Computed values

| crystal | symmetry | system | method | remark | result | experiment |
|---|---|---|---|---|---|---|
| cubic Rh7Er4Sb6 | Im-3m | - | r2SCAN | - | ΔH_f -1.0 eV per atom | - |
| BaAuZn | Cmcm | - | AM05 | - | DOS near E_F (about ±0.4 eV) 0.547 states/eV per atom | - |
| tetragonal WCd2MgN4 | I-42m | - | r2SCAN | - | directionally averaged hole effective mass (harmonic mean) 2.409 m_e | - |
| hexagonal Fe3ScSi2 | P6/mmm | - | r2SCAN | - | B_0 151 GPa | - |
| trigonal MgLa6Ge2S14 | P3 | - | r2SCAN | - | C11 107 GPa; C12 38.5 GPa; C13 47.2 GPa; C33 97.6 GPa; C44 37.9 GPa; C14 -2.0 GPa | - |
| orthorhombic Mg5Eu | Cmmm | - | HSE06 | not the ground state | cell volume per atom 26 Å³ per atom | Mg5Eu (P63/mmc): volume = 28.07 Å³/atom (diffraction) |
| Hf2Pd9Bi | P4/mmm | - | TM | - | DOS near E_F (about ±0.4 eV) 0.326 states/eV per atom | - |
| monoclinic BePbSi2O6 | C2/c | - | r2SCAN shifted to the HSE06 gap | - | RI (long-wavelength limit) 1.78; electronic dielectric constant 3.15; refractive index at a wavelength of 589 nm 1.80; optical birefringence (λ → ∞) 0.080; Δn(589 nm) 0.084; Abbe number V_d 40 | - |
| orthorhombic Ce4CmO9 | Imm2 | - | r2SCAN+U | - | ΔH_f -3.7 eV per atom | - |
| triclinic C20H14I2N4O2 | P-1 | - | r2SCAN+rVV10 shifted to the HSE06 gap | - | n at 589 nm along the indicatrix axis 30° from the crystallographic c axis 1.62; RI at 589 nm (vibration direction 46° from b) 1.78; index of refraction at 43° to the a-axis for a wavelength of 589 nm 2.85 | - |
| NH4CuPO4·H2O | P21/c | - | r2SCAN+rVV10 | - | E_above_hull 0.0 meV per atom; cohesive energy 4.15 eV per atom; volumetric mass density 2.76 g/cm^3 | - |
| orthorhombic CaN6 (001) | Fddd | terminated by half a plane of N over Ca | r2SCAN | - | surface relaxation Δz of the outer N atoms (relative to the slab center, outward positive) 0.01 Å | - |